Calculated properties

We ran HSE06 with spin–orbit coupling on AlAs0.3125P0.6875/GaAs0.4375P0.5625 on GaAs0.4375P0.5625(110) and found that its conduction band offset ΔE$_c$ (positive if lower in AlAs$_{0.3125}$P$_{0.6875}$) is 0.576 eV, its valence band offset ΔE$_v$ (positive if lower in GaAs$_{0.4375}$P$_{0.5625}$) is -0.646 eV, its computed bandgap of AlAs$_{0.3125}$P$_{0.6875}$ is 2.100 eV and its computed bandgap of GaAs$_{0.4375}$P$_{0.5625}$ is 2.029 eV.

When the junction between Hg$_{0.3125}$Zn$_{0.375}$Cd$_{0.3125}$S and Ge grown on GaAs(110) is calculated with HSE06 with spin–orbit coupling, the valence band offset ΔE$_v$ (positive if lower in Ge) is -1.590 eV, the computed bandgap of Hg$_{0.3125}$Zn$_{0.375}$Cd$_{0.3125}$S is 1.771 eV and the computed bandgap of Ge is 0.711 eV.

When RbNaAg2Br4 (I222) is calculated with r2SCAN+rVV10, the occupation n_4p per Rb atom is 6.0, the occupied Rb 4p band centre relative to the VBM is -10.30 eV, the occupation n_4d per Ag atom is 9.9, the occupied Ag 4d band centre relative to the VBM is -3.14 eV, the occupation n_4p per Br atom is 5.6 and the occupied Br 4p band centre relative to the VBM is -2.59 eV.

We ran r2SCAN+rVV10 on orthorhombic NbNi$_3$P$_3$ (Pmmn, no. 59) (non-spin-polarized) and found that its calculated density is 6.57 g/cm^3, its cohesive energy is 5.15 eV atom⁻¹ and its D(E$_F$) is 0.372 per eV per atom.

When orthorhombic CsRb$_2$GaBi$_2$ (Ibam, no. 72) is calculated with r2SCAN+rVV10, the absolute value of the nuclear quadrupole coupling constant of rubidium is 17.5 MHz, the Rb NQR frequency ν$_{NQR}$ (highest line) is 8.97 MHz, the electric field gradient (EFG) V$_{zz}$ at gallium nuclei is 0.72 ×10²¹ V/m², the EFG asymmetry (Ga) is 0.71, the absolute value of the nuclear quadrupole coupling constant of gallium is 2.99 MHz and the Ga NQR frequency ν$_{NQR}$ (highest line) is 1.61 MHz.

We ran DFT-r2SCAN on a (011)-oriented surface of triclinic La$_2$MgGeO$_6$ (P-1, no. 2) and found that its γ$_{surf}$ is 1.23 J/m^2.

When rhombohedral Eu$_2$BN$_2$Br (R-3m, no. 166) is calculated with DFT-PBEsol, the Hubbard-I promotion energy of an f electron into empty conduction states is 2.0 eV.

Measurements on HfCo2Al (Heusler) find a saturation moment per atom of 0.205 μB. We ran DFT-PBEsol on tetragonal HfCo$_2$Al (P4/mmm, no. 123) and found that its magnetization M is 0.08 μ_B/atom.

When orthorhombic Zr$_2$Rh$_3$Ga$_9$ (Cmcm, no. 63) is calculated with DFT-r2SCAN, the electric field gradient (EFG) V$_{zz}$ at zirconium nuclei is -0.55 ×10²¹ V/m², the EFG asymmetry (Zr) is 0.71, the absolute value of the nuclear quadrupole coupling constant of zirconium is 2.36 MHz and the Zr NQR frequency ν$_{NQR}$ (highest line) is 0.655 MHz.

When RbCuO (I4/m) is measured, the volume is 22.12 Å³/atom (diffraction). We ran DFT-HSE06 on orthorhombic RbCuO (Cmcm, no. 63) and found that its V/N is 24.3 A^3/atom.

We ran DFT-r2SCAN on Sc12Pd6Bi (Im-3) and found that its plasma frequency ω$_p$ is 1.68 eV, its rms Fermi velocity ⟨v_F²⟩^(1/2) is 2.26 ×10⁵ m/s and its λ × ρ$_0$ is 43.1 ×10⁻¹⁶ Ω m².

We ran DFT-r2SCAN on KNOF2 (Pnma) and found that its ΔE$_{hull}$ is 0.0 meV/atom, its cohesive energy is 3.51 eV atom⁻¹ and its calculated density is 2.27 g/cm^3.

We ran DFT-r2SCAN on orthorhombic Ta$_5$Pb (Cmmm, no. 65) (remark: without LO-TO splitting) and found that its highest phonon wavenumber at q = 0 (without LO–TO splitting) is 190 cm-1.

We ran DFT-r2SCAN on tetragonal Hf$_2$NiRuSb$_2$ (I-42d, no. 122) (300 K) and found that its intragranular κ$_{lat}$ along the a axis (grain size 100 nm) is 6.7 W/m-K, its lattice thermal conductivity κ$_L$ of an individual 100 nm crystallite along the b axis is 6.7 W/m-K and its lattice contribution to the thermal conductivity along c within one grain of size 100 nm is 5.9 W/m-K.

When a (010)-oriented surface of orthorhombic TlCuHfSe$_3$ (Cmcm, no. 63) (terminated by half a plane of Tl, with 2 Se beneath, from the bulk band edges) is calculated with DFT-HSE06, the surface ionisation energy is 4.24 eV.

When tetragonal ZnMnSnO$_4$ (P4$_1$22, no. 91) is calculated with r2SCAN+U, the ΔE$_{hull}$ is 0.0 meV/atom, the calculated density is 5.93 g/cm^3 and the heat of formation with spin-orbit effects included is -1.903 eV atom⁻¹.

When monoclinic Tl$_3$PmDy$_2$Se$_6$ (C2/m, no. 12) is calculated with r2SCAN+rVV10 (remark: 4f levels left out), the ΔE$_{hull}$ is 2 meV/atom, the calculated density is 7.46 g/cm^3 and the heat of formation with spin-orbit effects included is -1.567 eV atom⁻¹.

When monoclinic Sc$_2$TiSb$_2$S$_8$ (C2/m, no. 12) is calculated with HSE06+D3, the V/N is 22.9 A^3/atom.

We ran DFT-HSE06 on CsRbCa2Bi2 (P4mm) and found that its computed bandgap is 1.54 eV.

When monoclinic CHF$_2$KO$_4$S$_2$ (P2$_1$/c, no. 14) is calculated with r2SCAN+rVV10, the elastic stiffness C11 is 49.6 GPa, the elastic stiffness C12 is 11.8 GPa, the elastic stiffness C13 is 20.2 GPa, the elastic stiffness C22 is 34.3 GPa, the elastic stiffness C23 is 12.5 GPa and the elastic stiffness C33 is 34.6 GPa.

We ran PBEsol, with HSE06's band energies on Zn2SeS (P-4m2) and found that its μ(m*$_{DOS}$/m$_0$)^(3/2) for electrons is 36 cm2/V·s, its p-type weighted mobility μ$_p$(m$_d$*/m$_0$)^(3/2) is 34 cm2/V·s, its μ$_p$ in the basal plane of a uniaxial (tetragonal, trigonal or hexagonal) crystal is 68 cm2/V·s, its electron mobility along the c axis of a tetragonal, trigonal or hexagonal crystal is 520 cm2/V·s and its μ$_{amb}$ is 111 cm2/V·s.

When the InP (110)/NiSi$_2$ interface is calculated with r2SCAN with HSE06 band edges (remark: this method failed a lab check: a barrier's change between two contacts on one III–V crystal; this method failed a lab check: a barrier's change between two nitrides or other such compounds on Si or Ge), the Φ$_{Bn}$ is 0.366 eV and the Φ$_{Bp}$ is 0.970 eV.

We ran DFT-r2SCAN on orthorhombic YSc$_3$Se$_4$ (Cmmm, no. 65) and found that its V/N is 21.3 A^3/atom.

When a (100)-oriented surface of orthorhombic ordered ZnS$_{0.6}$Se$_{0.4}$ (Imm2, no. 44) (7.7 Å thick film) is calculated with N12 (remark: doubtful: it includes the strain energy of another functional's geometry), the γ$_{surf}$ is 0.34 J/m^2.

When rhombohedral Sc$_4$Ru$_2$Cu (R-3m, no. 166) is calculated with DFT-r2SCAN, the ε′(633 nm) is -3.7 and the ε$_2$ at 633 nm is 25.

When orthorhombic Ba$_2$IrO$_3$ (Immm, no. 71) is calculated with DFT-r2SCAN, the room-temperature resistivity is 12.0 uOhm cm.

We ran DFT-r2SCAN on La2RhAgAu (P21/m) and found that its V/N is 24.6 A^3/atom.

When GeSi4 (I-4m2) (at 0.5 GPa) is calculated with DFT (LDA), the V/N is 19.9 A^3/atom.

When VW3Cr4 (P4/mmm) is calculated with DFT-r2SCAN, the product of resistivity and electron mean free path along the least favourable axis is 15.9 ×10⁻¹⁶ Ω m² and the transport spin polarisation is -28 %.

We ran DFT-r2SCAN on tetragonal ScMgSn (P4/nmm, no. 129) and found that its occupation n_3d per Sc atom is 1.9, its centroid of the occupied Sc 3d PDOS (E$_F$ = 0) is -1.41 eV, its occupation n_5s per Sn atom is 1.5, its centroid of the occupied Sn 5s PDOS (E$_F$ = 0) is -7.82 eV, its occupation n_5p per Sn atom is 3.8 and its centroid of the occupied Sn 5p PDOS (E$_F$ = 0) is -2.56 eV.

We ran DFT-PBEsol on rhombohedral HgHfCl$_6$ (R-3, no. 148) and found that its B$_0$ is 22 GPa.

We ran r2SCAN+rVV10 on Fm-3m LaMg3(100) on R-3m Bi2Te3(0001) and found that its shortest nearest-neighbour distance across the interface is 2.76 Å.